Computed values

| Formula | Symmetry | Case | measured | Method | Calculated band gap E$_g$ [eV] |
|---|---|---|---|---|---|
| NbFeSb half-Heusler | - | at 6 GPa | NbFeSb (F-43m) at ambient pressure: band gap = 0.41 eV (room-temperature FTIR reflectance) | DFT (PBEsol) | 0.5 |
| β-CuGaO$_2$ | - | - | band gap = 1.47 eV (powder, diffuse reflectance absorption edge) | HSE06 hybrid DFT | 1.4 |
| sodium lutetium cadmium oxide (Na$_7$Lu$_7$Cd$_2$O$_{16}$) | P222 | - | - | HSE06 hybrid DFT | 4.3 |
| TaSiCSn | P3m1 | - | - | DFT-LDA | 0.0 |